Computed values

ordered In0.5Al0.5N [R-3m] (+2.4% biaxial strain in the (0001) plane) was studied in DSH, where its theoretical Eg^dir equals 3.028 eV. Experiment gives In0.5Al0.5N (alloy, wurtzite, P63mc) an optical gap of 2.56 eV (film, sputtered on sapphire, degenerate n-type 10^20-10^21 cm-3, Burstein-Moss shifted).

Hf2ZrSSe5 [Cm] was studied in r2SCAN+D3(BJ), where its theoretical Eg^dir equals 1.548 eV.

Li3PSe4 [Pmn21] (at 1.5 GPa) was studied in r2SCAN, where its theoretical Eg^dir equals 2.336 eV.

Within HISS, a (111) slab of Sc2CrH6 [Fm-3m] (15.0 Å film) is found to have a theoretical Eg^dir of 1.891 eV.

Within HSE06, GaAl2As3 [I-4m2] (-2.4% biaxial strain in the (110) plane) is found to have a theoretical Eg^dir of 2.036 eV.

Within r2SCAN, C6H12N2O4 [P-1] (at 4 GPa) is found to have a theoretical Eg^dir of 3.538 eV.

Within HSEsol, CaTlO6I [P312] is found to have a theoretical Eg^dir of 3.401 eV.

BaGeF4 [Amm2] was studied in LDA (VWN), where its theoretical Eg^dir equals 4.603 eV.

InGa5Sb6 [R3] was studied in r2SCAN0, where its theoretical Eg^dir equals 1.332 eV.

RbHgScF6 [P312] (-2.4% uniaxial strain along [11-20]) was studied in HSE06, where its theoretical Eg^dir equals 5.416 eV.

half-Heusler YPtSb (-1.5% uniaxial strain along [111]) was studied in LDA (remark: doubtful: the gap is so narrow that the bands may be crossed or inverted), where its theoretical Eg^dir equals 0.088 eV. In the lab, unstrained YPtSb (F-43m) shows a band gap of 0.16 eV (high-temperature resistivity).

In5AlAs4Sb2 [Pmm2] was studied in PBEsol0 (remark: doubtful: the run may have ended in a false, metastable or unconverged electronic or spin state), where its theoretical Eg^dir equals 0.585 eV.